First-principles data

Crystal, Symmetry, Method, Magnetization M [μB per atom], lab value
CoRh3O8, R-3m, r²SCAN+D3(BJ), 0.17, -
Al1 In1 O3, Pnma, r²SCAN, 0.00, -
LiY2SbO6, P21/c, r²SCAN, 0.00, -
Ag2 Br4 Fe1, Cmmm, optB88-vdW, 0.57, -
Cr1 Na1 Te2, P6_3/mmc, r²SCAN, 0.00, "Cr1 Na1 Te2 (P-3m1): saturation moment per atom = 0.65 μB (single crystal, in a saturating field, 2 K, SQUID magnetometry)"
La8Pd4O21, P63cm, r²SCAN, 0.06, -
Sr2SnO4, Cmce, r²SCAN+rVV10, 0.00, -
Cu1 Fe2 Se4, Fd-3m, r²SCAN, 0.00, -
Na2Ca3Br6Cl2, R-3m, r²SCAN+rVV10, 0.00, -
RhNi2Sn, P4/mmm, PBEsol+SOC, 0.12, -
Mn2 S4 V1, C2/m, HSE06, 1.28, -
B2 Ir5 Mn2 Zn1, P4/mbm, r²SCAN, 0.00, -